Simulation summary

When YRu2CP [Cmcm] is calculated with PBEsol+DMFT, the Sommerfeld coefficient γ is 4.115 mJ/(mol K²). We ran PBEsol+DMFT on the (110) surface of MgVCo2 [P4/mmm] (6.1 Å film) and found that its Sommerfeld coefficient γ is 14.756 mJ/(mol K²). When monoclinic Mn3In2F8 [C2/m] is calculated with r2SCAN+U+rVV10, the S_vib at 50 K is 64 J/(mol K), the S_vib at 100 K is 152 J/(mol K), the S_vib at 200 K is 306 J/(mol K), the S_vib at 298 K is 416 J/(mol K), the S_vib at 600 K is 630 J/(mol K) and the S_vib at 1000 K is 793 J/(mol K). We ran r2SCAN+rVV10, harmonic on triclinic Bi4(P2Se6)3 [P-1] and found that its upper limit of the phonon spectrum calculated with vdW-corrected r²SCAN is 484 cm^-1, its r2SCAN vibrational entropy at 298 K is 1070 J/(mol K) and its frequency of the most unstable phonon mode from r2SCAN (negative, or 0 if all modes are stable) is 0 cm^-1. We ran r²SCAN on orthorhombic Co2NiGa8 [Cmmm] and found that its energy above the convex hull is 67 meV/atom, its energy of cohesion is 3.52 eV atom⁻¹, its density of states at the Fermi level is 0.48 per eV per atom, its bare Sommerfeld coefficient is 12.5 mJ/(mol K²) and its D_calc is 7.10 g cm⁻³. We ran r²SCAN on monoclinic Sc2TaNbC4 [P2/m] and found that its energy above the convex hull is 1 meV/atom, its energy of cohesion is 7.40 eV atom⁻¹, its density of states at the Fermi level is 0.13 per eV per atom, its bare Sommerfeld coefficient is 2.40 mJ/(mol K²), its D_calc is 7.29 g cm⁻³ and its formation enthalpy with spin-orbit coupling is -0.786 eV atom⁻¹. Measurements on Rh (Fm-3m) find a Sommerfeld coefficient of 4.65 mJ/(mol K²) (from 1.8 to 4.2 K, from the heat capacity). When hcp rhodium (Rh) is calculated with PBEsol+DMFT, the Sommerfeld coefficient γ is 4.748 mJ/(mol K²). When tetragonal Mg4Pt5In [P4/mmm] is calculated with r²SCAN, the energy above the convex hull is 30 meV/atom, the energy of cohesion is 4.59 eV atom⁻¹, the density of states at the Fermi level is 0.24 per eV per atom, the bare Sommerfeld coefficient is 5.7 mJ/(mol K²), the D_calc is 12.41 g cm⁻³ and the formation enthalpy with spin-orbit coupling is -0.785 eV atom⁻¹. When tetragonal CaRhN [P4/mmm] is calculated with PBEsol+DMFT, the Sommerfeld coefficient γ is 4.443 mJ/(mol K²). When orthorhombic Y3Au4Zn2 [Amm2] is calculated with r2SCAN+rVV10, harmonic, the phonon cutoff frequency from r2SCAN is 177 cm^-1, the r2SCAN vibrational entropy at 298 K is 390.6 J/(mol K), the frequency of the most unstable phonon mode from r2SCAN (negative, or 0 if all modes are stable) is 0 cm^-1, the square root of the one-axis MSD of zinc atoms at 0 K from vdW-corrected r²SCAN is 0.0479 Å, the average vibrational frequency of Zn (r2SCAN) is 126 cm^-1 and the zinc mean force constant ⟨F⟩ calculated with r2SCAN is 65 N/m. When orthorhombic Y12Cu5Bi [Immm] is calculated with r²SCAN, the energy above the convex hull is 21 meV/atom, the energy of cohesion is 4.20 eV atom⁻¹, the density of states at the Fermi level is 0.79 per eV per atom, the bare Sommerfeld coefficient is 33.7 mJ/(mol K²), the D_calc is 5.59 g cm⁻³ and the formation enthalpy with spin-orbit coupling is -0.238 eV atom⁻¹. We ran PBEsol+DMFT on NbRe2S3Se3 [P3m1] and found that its Sommerfeld coefficient γ is 20.412 mJ/(mol K²). When Bi2MnRuO8 [Cmmm] is calculated with r2SCAN+U, the S_vib at 50 K is 19 J/(mol K), the S_vib at 100 K is 67 J/(mol K), the S_vib at 200 K is 172 J/(mol K), the S_vib at 298 K is 260 J/(mol K), the S_vib at 600 K is 446 J/(mol K) and the S_vib at 1000 K is 594 J/(mol K). When cubic HfNi4Ag [F-43m] is calculated with r²SCAN, the energy above the convex hull is 18 meV/atom, the energy of cohesion is 4.96 eV atom⁻¹, the density of states at the Fermi level is 0.62 per eV per atom, the bare Sommerfeld coefficient is 8.70 mJ/(mol K²), the D_calc is 11.24 g cm⁻³ and the formation enthalpy with spin-orbit coupling is -0.317 eV atom⁻¹. When monoclinic Pd8Bi2Te [C2/m] is calculated with r²SCAN, the energy above the convex hull is 33 meV/atom, the energy of cohesion is 3.84 eV atom⁻¹, the density of states at the Fermi level is 0.37 per eV per atom, the bare Sommerfeld coefficient is 9.5 mJ/(mol K²), the D_calc is 11.91 g cm⁻³ and the formation enthalpy with spin-orbit coupling is -0.194 eV atom⁻¹. We ran PBEsol+DMFT on tetragonal FeMn4 [I4/m] (external pressure of 4 GPa) and found that its Sommerfeld coefficient γ is 34.050 mJ/(mol K²).